## trigonal Hf2Sn3S10 (space group P-3m1, No. 164)
r2SCAN+D3(BJ) results
hole effective mass mh* harmonically averaged over directions: 1.031 m₀

## Nb3Ir (space group Pm-3n), -0.5% biaxial strain in the (001) plane
MACE-MPA-0 (machine-learned potential) results
minimum optical phonon frequency ω_min at the Γ point (imaginary modes negative): 69.02 cm⁻¹

## rhombohedral Ba2OS (space group R-3m, No. 166)
PET-OMat-S (machine-learned potential) results
minimum optical phonon frequency ω_min at the Γ point (imaginary modes negative): 62.05 cm⁻¹

## rhombohedral Sr6BiAl(BO3)6 (space group R-3, No. 148), absolute temperature 300 K
DFT-r2SCAN results
phononic part of the thermal conductivity: 1.6 W/(m K)
monoisotopic lattice thermal conductivity: 1.6 W/(m K)
lattice contribution to the thermal conductivity with 100 nm grains: 1.4 W/(m K)
lattice component of thermal diffusivity: 0.72 mm²/s
volumetric specific heat at constant volume: 2.28 MJ/(m³ K)
anharmonic linewidth/frequency (heat-capacity-weighted, %): 3.3

## Ca4H6BrCl (space group C2/m), +1.5% biaxial strain in the (010) plane, other dimensions held
DFT-HSE06 results
computed electronic band gap: 2.55 eV

## tetragonal Ca4PuTe5 (space group I4/mmm, No. 139)
r2SCAN+rVV10 results
occupation n_6d per Pu atom: 2.0
occupation n_5f per Pu atom: 5.7
barycentre of the filled part of the Pu 5f band referenced to the Fermi energy: -0.69 eV
occupation n_5s per Te atom: 1.8
barycentre of the filled part of the Te 5s band referenced to the Fermi energy: -11.93 eV
occupation n_5p per Te atom: 5.1

## MoTe2 (space group Pmn21)
r2SCAN+rVV10 results
shear modulus: 15.3 GPa
Young's modulus (Y): 40.7 GPa
Poisson's ratio: 0.33
volumetric mass density: 7.46 g/cm^3
K: 27.8 GPa
universal anisotropy index A^U: 39
experimental value: MoTe2 (P63/mmc): density 7.7 g/cm³, bulk modulus 39.41 GPa (powder, synchrotron X-ray diffraction in a diamond anvil cell)

## orthorhombic Y2Au4Al3 (space group Cmce, No. 64)
DFT-r2SCAN results
ε′(633 nm): -10
imaginary permittivity ε″ at 633 nm: 16

## t-hafnium(IV) oxide, Al_Hf center
r2SCAN with HSE06 band edges results
(1-/1+) defect level above the top of the valence band: 1.36 eV
(1-/1+) defect level below the bottom of the conduction band: 5.01 eV

## tetragonal YCu2F8 (space group I422, No. 97)
DFT-r2SCAN results
ε′(633 nm): 2.8
imaginary permittivity ε″ at 633 nm: 0.10

## monoclinic SrCuIrO5 (space group C2/c, No. 15)
r2SCAN+U results
electronic density of states N(EF) with SO coupling: 0.12 per eV per atom

## tetragonal La3Si6N11 (space group P4bm, No. 100)
DFT-r2SCAN results
computed electronic band gap: 3.45 eV